DFT results

* C8H11NO7 (#2): r2SCAN+rVV10 effective electron mass at 4° to the [111] direction 1.8 m_e, effective electron mass at 5° to the a direction 5.0 m_e, effective electron mass at 4° to the [01−1] direction 20 m_e
* Ca4Cu3Au (#25): r²SCAN DOS at E_F with SOC 0.51 per eV per atom
* Mn6RuRh (#123): r²SCAN plasma energy 3.83 eV, rms electron group velocity at E_F 4.21 ×10⁵ m/s, ρ_0λ product 15.2 ×10⁻¹⁶ Ω m², smallest intraband plasma frequency 3.10 eV, largest principal plasma frequency 4.99 eV, resistivity scaling figure of merit ρλ for the best axis 9.30 ×10⁻¹⁶ Ω m²
* PtCrGeO6 (P42nm): HSE06 calculated lowest direct bandgap 1.57 eV, calculated band gap in the presence of spin-orbit coupling 1.54 eV
* Hg2GeO4 (100) (#70), terminated by 2 O over Hg2Ge, from the bulk band edges: HSE06 surface ionization potential 7.72 eV
* CsRbS (#131): GAM lowest Γ-point phonon frequency excluding acoustic modes (imaginary reported as negative) 24.52 cm-1
* BaCu8P4 (350) (#87), terminated by 2 Cu (out of BaCu4) over 2 P (out of Cu2P2), 2 Cu (out of Cu2P2), 2 Cu (out of BaCu4) and Cu2P2: r²SCAN work function 4.58 eV
* Sb3TeSe6 (#11): r2SCAN+rVV10 (remark: has imaginary modes) minimum phonon frequency (negative if imaginary) -110 cm-1, maximum phonon frequency 222 cm-1
* Ca3Cu7Ag2 (R-3m): r²SCAN mean Bader atomic volume of calcium 13.7 Å^3, mean Bader atomic volume of copper 17.5 Å^3, mean Bader atomic volume of silver 19.9 Å^3
* ScMgIn (#156): r²SCAN number of electrons in occupied 3d states per Sc atom 2.0, mean energy of the filled scandium 3d states measured from the Fermi level -1.65 eV, number of electrons in occupied 5s states per In atom 1.4, mean energy of the filled indium 5s states measured from the Fermi level -6.11 eV, number of electrons in occupied 5p states per In atom 3.1, mean energy of the filled indium 5p states measured from the Fermi level -2.49 eV
* MnTiO3 (manganese titanate) (#167): r2SCAN+U shifted to the HSE06 gap ordinary-ray index of refraction at a wavelength of 589 nm 2.47, RI at 589 nm (along c) 2.44 [expt.: MnTiO3 (R-3): refractive index 2.21 (at 589 nm, along c); MnTiO3 (pyrophanite, R-3): refractive index 2.481 (at 589 nm, in the basal plane)]
* Y3AuO6 (#2), valence-band holes: HSE06 + spin-orbit coupling Seebeck coefficient (1e+18 cm⁻³ doping, 900 K) 812 uV/K, Seebeck coefficient (1e+19 cm⁻³ doping, 900 K) 614 uV/K, Seebeck coefficient (1e+20 cm⁻³ doping, 900 K) 416 uV/K, Seebeck coefficient (1e+21 cm⁻³ doping, 900 K) 222 uV/K
* Hf2IrGa (#11): r²SCAN shear modulus of elasticity 70.4 GPa, modulus of elasticity 183 GPa, Poisson's ratio 0.30, mass density 13.9 g/cc, bulk modulus under hydrostatic loading 148 GPa, universal elastic anisotropy (A_U) 1.2
* Fm-3m Co(110) on F-43m BN(110): r2SCAN+rVV10 minimum interfacial distance 2.03 angstrom, interface dipole potential -1.02 eV
* Gd(OH)2Cl (#11): r²SCAN Cl quadrupolar coupling constant C_Q (absolute value) 6.87 MHz, highest-frequency Cl NQR line 3.77 MHz
* Tl2PbS2 (P-3m1): r2SCAN+rVV10 absorption cross section per unit volume of a small sphere in water from 400 to 700 nm 7.1 μm²/μm³, absorption cross section per unit volume of a small sphere in water from 700 to 1350 nm 0.88 μm²/μm³
* Ni2AuZn (#65): r²SCAN intraband plasma frequency ω_p (isotropic average) 4.848 eV, product of resistivity and electron mean free path, averaged over directions 11.08 10⁻¹⁶ Ω m²
* Au4Ge2Bi3 (P-1): r²SCAN plasma energy 5.44 eV, rms electron group velocity at E_F 8.21 ×10⁵ m/s, ρ_0λ product 14.5 ×10⁻¹⁶ Ω m², smallest intraband plasma frequency 4.88 eV, largest principal plasma frequency 5.80 eV, resistivity scaling figure of merit ρλ for the best axis 13.4 ×10⁻¹⁶ Ω m²
* Rb4TlAc3O8 (R-3m): r²SCAN distance between the nearest thallium and oxygen atoms 2.46 angstrom, distance between the nearest actinium and oxygen atoms 2.50 angstrom, distance between the nearest rubidium and oxygen atoms 2.96 angstrom
* KCrTeO6 (#149): r²SCAN energy above the ground-state hull 89 meV per atom, E_coh 4.18 eV/atom, mass density 3.92 g/cc, E_form (SOC) -1.547 eV/atom
* W2CuNi (P4/mmm): HSE06 elastic constant C13 211.1 GPa, elastic constant C33 326.1 GPa, elastic constant C44 145.2 GPa, Poisson's ratio ν_H in the Hill approximation 0.359
* C2H8AuClN4S2 (#15): r2SCAN+rVV10 electric field gradient (EFG) V_zz at sulfur nuclei 19.8 ×10²¹ V/m², EFG asymmetry (S) 0.52, S quadrupolar coupling constant C_Q (absolute value) 33.2 MHz, highest-frequency S NQR line 17.3 MHz
* Mg(VO)2(PO4)2 (#14), calculated at 600 K: r2SCAN+U phonon frequency below which 50% of the heat is carried 78 cm-1, phonon frequency below which 90% of the heat is carried 325 cm-1
* SrAg2GeSe4 (I222), holes: HSE06 + spin-orbit coupling max. power factor/τ (T = 300 K) 2.7 ×10¹⁰ W/(m K² s), max. power factor/τ (T = 600 K) 7.4 ×10¹⁰ W/(m K² s), max. power factor/τ (T = 900 K) 13 ×10¹⁰ W/(m K² s)